Calculated properties

r2SCAN run on CaGa2O4 [Cmcm, #63] finished: formation energy = -2.40 eV per atom
r2SCAN+rVV10 run on Cs2KLiSe2 [Ibam, #72] finished: mean electron effective mass = 0.31 electron masses
HSE06 + spin-orbit coupling run on ordered CdSe0.5S0.5 [I-42d, #122], free holes finished: highest power factor over relaxation time (300 K) = 9.3 ×10¹⁰ W/(m K² s), highest power factor over relaxation time (600 K) = 32 ×10¹⁰ W/(m K² s), highest power factor over relaxation time (900 K) = 59 ×10¹⁰ W/(m K² s)
r2SCAN+rVV10 run on C18H15Cl2NO3 [P-1, #2] finished: mean Bader charge (C) = 0.24 e, mean Bader charge (H) = 0.07 e, mean Bader charge (O) = -1.18 e, mean Bader charge (N) = -1.29 e, mean Bader charge (Cl) = -0.24 e
MACE-MPA-0 (machine-learned potential) run on Mn6SSe2Te3 [Pm, #6] (remark: not the ground state) finished: lowest optical phonon at the zone centre (negative if imaginary) = 37.40 cm⁻¹
r2SCAN run on ZrTi2Al5 [I4/mmm, #139] finished: volume = 16.6 Å³ per atom
r2SCAN run on La4Pd3Si [Pmm2, #25], (100) surface plane, La2PdSi termination above La2Pd2 finished: work function = 3.34 eV
r2SCAN+U+rVV10 run on CsErMnBr6 [P312, #149] finished: site moments without 4f moments (Mn) = 4.57 μB
r2SCAN+U run on CaCoPoO5 [C2/c, #15] finished: sizes of spin moments (with spin-orbit coupling, Co) = 2.44 μB
r2SCAN+rVV10 run on AgTaNbS4 [P3m1, #156] finished: volume = 18.7 Å³ per atom
r2SCAN+U run on Sr2LaMoO6 [P2_1/c, #14] finished: rms displacement along one axis at 298 K (Sr) = 0.096 Å, rms displacement along one axis at 298 K (La) = 0.080 Å, rms displacement along one axis at 298 K (Mo) = 0.063 Å, rms displacement along one axis at 298 K (O) = 0.104 Å
HSE06 run on Co2MnO6 [Cmce, #64] finished: sizes of the largest moments within atomic spheres (Mn) = 2.65 μB, sizes of the largest moments within atomic spheres (Co) = 1.07 μB
r2SCAN+rVV10 run on Na4La3CeSe8 [R-3m, #166] finished: electron density of states mass = 3.2 m_e, effective density of conduction states at 300 K = 1.4e+20 per cm³, distance to the next conduction band of its spin = 0.00 eV, distance to the conduction bottom of the other spin = 0.05 eV, hole density of states mass = 18 m_e, effective density of valence states at 300 K = 2e+21 per cm³
r2SCAN+U+rVV10 run on CrSbI6 [C2, #5] finished: net magnetic moment = 0.38 μB per atom
HSE06 run on Mn5B2 [C2/c, #15] finished: theoretical band gap = 0.00 eV
r2SCAN+rVV10 with HSE06 band edges run on Ag2MgSiTe4 [I-42m, #121], Si_Mg defect, growth conditions most conducive to defect formation (remark: further charges may be stable) finished: formation energy with Fermi level in mid gap = 1.31 eV
HSE06 run on Ti3NbMoAl3 [P4mm, #99] finished: theoretical band gap = 0.00 eV
r2SCAN run on LuN [Fm-3m] finished: highest polar longitudinal frequency = 545 cm-1
r2SCAN run on TbAu2Al2 [P4/nmm, #129] finished: states at Fermi level with spin-orbit coupling = 0.40 per eV per atom
r2SCAN+U shifted to the HSE06 gap run on SrMg2NiF8 [Cmmm, #65] finished: refractive index at long wavelengths = 1.43, electronic permittivity = 2.06, refractive index at 589 nm = 1.44, birefringence at long wavelengths = 0.016, birefringence at 589 nm = 0.017, Abbe number = 95
r2SCAN run on Zr2Zn3Al [Pmm2, #25] finished: nearest neighbours (Zn–Zn) = 2.46 Å, nearest neighbours (Zn–Al) = 2.49 Å, nearest neighbours (Zr–Zn) = 2.93 Å
r2SCAN run on alpha-ThC2 [C2/c, #15] finished: formation energy = -0.39 eV per atom [expt.: formation enthalpy -117.2 kJ/mol, or -0.4049 eV/atom (monoclinic, 298 K)]
r2SCAN run on MgZr6In [P4/mmm] finished: shear modulus = 49.3 GPa, Young's modulus = 125 GPa, Poisson ratio = 0.27, density = 6.37 g/cm³, hydrostatic bulk modulus = 90.4 GPa, universal anisotropy index = 0.48
r2SCAN run on CsLiN2H4S2O6 [P-1, #2] finished: mean phonon frequency (Cs) = 56 cm-1, mean phonon frequency (Li) = 401 cm-1, mean phonon frequency (N) = 609 cm-1, mean phonon frequency (H) = 1719 cm-1, mean phonon frequency (S) = 662 cm-1, mean phonon frequency (O) = 489 cm-1
r2SCAN run on BaPt2Ga [P6_3/mmc, #194] finished: plasma frequency = 4.61 eV, rms Fermi velocity = 7.05 ×10⁵ m/s, resistivity times mean free path = 17.4 ×10⁻¹⁶ Ω m², lowest plasma frequency = 1.92 eV, highest plasma frequency = 5.48 eV, resistivity times mean free path along best axis = 12.6 ×10⁻¹⁶ Ω m²
r2SCAN run on Sc4PdSnO [Cmcm, #63] finished: interband ε2 (0.5 eV) = 36, interband ε2 (0.75 eV) = 35, interband ε2 (1 eV) = 30, interband ε2 (1.25 eV) = 18, interband ε2 (1.5 eV) = 17, interband ε2 (2 eV) = 21
r2SCAN run on In4GaBN6 [P3, #143] finished: density = 6.701 g/cm³, mean distance to the nearest neighbour = 1.874 Å, lattice constant a = 5.749 Å, lattice constant c = 5.402 Å, mean distance from the B site to its 4 nearest neighbours = 1.653 Å
r2SCAN+rVV10 run on 37Ta2O5-51.9TiO2-11.1Bi2O3 glass (mol%) (remark: a learned potential made the glass) finished: density = 6.78 g/cm³
r2SCAN+rVV10 run on RbNaHgCl4 [P21/m] finished: mean Bader basin volume (Rb) = 27.9 Å³, mean Bader basin volume (Na) = 9.7 Å³, mean Bader basin volume (Hg) = 24.8 Å³, mean Bader basin volume (Cl) = 34.2 Å³
r2SCAN run on Rb2Cu3F8 [C2/m, #12] finished: energy above hull = 74 meV/atom, cohesive energy = 3.73 eV/atom, density = 4.01 g/cm³
r2SCAN run on zinc-blende ZnSe (remark: without LO-TO splitting) finished: highest zone-center phonon frequency = 204 cm⁻¹ [expt.: highest zone-centre phonon 205 cm⁻¹ (zinc blende, powder, 300 K, Raman scattering)]
r2SCAN run on Ca6MnN5 [P6_3/mcm, #193] finished: formation energy = -1.02 eV per atom